First-principles data

Q: What does r2SCAN+rVV10 give for GeN4H10F6 (P21/c)?
A: The K$_{0}$ is 30 GPa.

Q: What does r2SCAN+rVV10 give for NaBeCrTe$_{3}$ (Cmcm, orthorhombic)?
A: The absolute local spin moment on Cr including SOC is 3.27 μB and the net spin moment with SOC is 3.06 μB per formula unit.

Q: What does r²SCAN give for ZrTi4N6 (Cmcm)?
A: The resistivity × MFP, worst axis is 43.3 ×10⁻¹⁶ Ω m².

Task: estimate the LAK result for Rh$_{4}$Au (I4/m, tetragonal).
Answer: DOS near E$_{F}$ (about ±0.4 eV) 1.402 states/eV per atom

Q: What does r2SCAN shifted to the HSE06 gap give for AgBS$_{2}$ (P2$_{1}$, monoclinic)?
A: The long-wavelength limit of the optical refractive index n$_{∞}$ is 2.43, the high-frequency dielectric constant is 5.89, the n(589 nm) is 2.61, the long-wavelength birefringence is 0.287, the birefringence Δn at 589 nm is 0.369 and the direct absorption edge (α = 1 μm⁻¹) is 2.70 eV.

Task: estimate the r²SCAN result for β-BaZrF$_{6}$.
Answer: modulus of the zirconium nuclear quadrupole coupling e²Qq/h 35.3 MHz and highest-frequency Zr NQR line 10.0 MHz

Q: What does r2SCAN + SOC give for electron carriers in CaHfSiO$_{5}$ (C2/c, monoclinic)?
A: The peak relaxation-time-normalized power factor at room temperature is 4.9 ×10¹⁰ W/(m K² s), the peak relaxation-time-normalized power factor at 600 K is 16 ×10¹⁰ W/(m K² s) and the peak relaxation-time-normalized power factor at 900 K is 26 ×10¹⁰ W/(m K² s).

Task: estimate the r2SCAN+U result for MgVSiO$_{4}$ (Imma, orthorhombic).
Answer: calculated band gap E$_{g}$ 2.2 eV

Task: estimate the r2SCAN+rVV10 result for Au$_{2}$InBi$_{2}$ (P6$_{3}$/mmc, hexagonal).
Answer: formation enthalpy 0.0 eV per atom

Q: What does HSE06 + SOC give for the junction between In$_{0.375}$Ga$_{0.625}$As$_{0.875}$Sb$_{0.125}$ and Al$_{0.375}$Ga$_{0.625}$As$_{0.5625}$Sb$_{0.4375}$ on a (001) InP substrate?
A: The barrier height for electrons going from the first layer to the second layer is 0.721 eV, the barrier height for holes going from the first layer to the second layer is -0.00694 eV, the calculated energy gap of the first layer is 0.502 eV and the calculated energy gap of the second layer is 1.22 eV.

Task: estimate the r2SCAN+rVV10 result for CaPbGeCl$_{6}$ (P4$_{2}$nm, tetragonal).
Answer: electric field gradient (EFG) V$_{zz}$ at germanium nuclei -1.16 ×10²¹ V/m², EFG asymmetry parameter η at the Ge site 0.04, modulus of the germanium nuclear quadrupole coupling e²Qq/h 5.48 MHz and highest-frequency Ge NQR line 0.913 MHz

Q: What does GGA-PBEsol give for Na$_{2}$ZnSiS$_{2}$Se$_{2}$ (Fmm2, orthorhombic) (under biaxial strain of -1.2% in the (010) plane)?
A: The min. optical phonon freq. at Γ (imag. as negative) is 57.68 cm-1, the mean high-frequency relative permittivity is 4.827 and the static refractive index n(0) averaged over directions is 2.197.

Task: estimate the r²SCAN result for MgTi$_{3}$N$_{4}$ (Pm$\bar{3}$m, cubic).
Answer: minimum principal-axis plasma energy ħω_p,min 5.61 eV, intermediate principal plasma energy normalized to the largest 1, flat-surface solar absorptance 48 %, visible light transmittance of a film 200 nm thick 4 %, Q$_{LSP}$ (−ε′/ε″) at 555 nm 0.00 and optical reflectivity at a wavelength of 555 nm 19 %

Q: What does r²SCAN give for zinc-blende ZnSe (F$\bar{4}$3m, cubic)?
A: The V/N is 23 Å3/atom.
When it is measured, the volume is 22.76 Å³/atom (diffraction).

Q: What does r²SCAN give for SrCu(SeO3)2 (C2/c)?
A: The frequency of the highest phonon mode is 860 cm-1, the DOS-weighted average phonon frequency ω$_{av}$ is 341 cm-1, the Debye temperature Θ$_{D}$ based on the mean phonon frequency ⟨ω⟩ is 654 K, the max. phononic bandgap width is 79 cm-1, the zero-point energy is 63.4 meV per atom and the heat capacity per unit mass at constant volume and 298 K is 0.476 J/(g K).

Task: estimate the SCAN result for LiNbO3-type LiTaO$_{3}$.
Answer: calculated band gap E$_{g}$ 4.4 eV
In experiments on it, the band gap is 4.7 eV.

Q: What does r2SCAN+rVV10 give for KAs$_{4}$O$_{6}$Br (P6/mmm, hexagonal) (T/K = 300)?
A: The κ$_{L}$ along a in a single 100 nm grain is 4.6 W/(m·K), the lattice thermal conductivity κ$_{L}$ of an individual 100 nm crystallite along the b axis is 4.6 W/(m·K) and the grain-interior phonon thermal conductivity parallel to c at 100 nm grain size is 0.54 W/(m·K).

Task: estimate the r²SCAN result for Ca3Ni2P3 (Cmcm).
Answer: ε$_{2}$^inter(0.5 eV) 7.6, ε$_{2}$^inter(0.75 eV) 13, ε$_{2}$^inter(1 eV) 13, ε$_{2}$^inter(1.25 eV) 13, ε$_{2}$^inter(1.5 eV) 9.5 and ε$_{2}$^inter(2 eV) 12

Q: What does HSE give for the Ga$_\text{Si}$ defect (10-fold site) in Co$_{2}$AuSi$_{4}$ (R$\bar{3}$m, rhombohedral) (1 of 16 replaced)?
A: The substitution energy E$_{sub}$ is 0.8 eV.

Q: What does r2SCAN+rVV10 with HSE06 band edges give for the orthorhombic Sr$_{3}$Sn$_{2}$O$_{7}$(100)/cubic RuS$_{2}$(100) heterojunction?
A: The barrier height for holes going from the film to the substrate is -0.757 eV and the barrier height for electrons going from the substrate to the film is 1.62 eV.

Q: What does HSE give for BiCuPdTe$_{3}$ (P2$_{1}$2$_{1}$2$_{1}$, orthorhombic)?
A: The calculated band gap E$_{g}$ is 0.7 eV.

Task: estimate the r²SCAN result for Sr2Ga5Al3 (Ibam).
Answer: real relative permittivity (n² − k²) at 633 nm 5.0 and imaginary permittivity ε″ at 633 nm 28

Task: estimate the HSE result for orthorhombic I (Cmce, orthorhombic).
Answer: calculated smallest valence-to-conduction band separation at the same k-point 1.97 eV, calculated band-gap energy (incl. SOC) 1.44 eV and calculated smallest same-k valence-to-conduction gap with SOC 1.86 eV
In experiments on it, the band gap is 1.35 eV (electrical and photoconductivity measurements) and the band gap is 1.3 eV.

Task: estimate the r²SCAN result for PdAu (R$\bar{3}$m, rhombohedral).
Answer: V/N 16 Å3/atom